Experimental results

As measured, C8H3N2O2 (P21, 60 atoms per cell, 100 K, diffraction) is found to have a conventional cell volume of 650.1 Å³.
As measured, Sc2CdSe4 (Fd-3m, Z = 8, experimental value from ICSD) is found to have a conventional cell volume of 1408 Å³.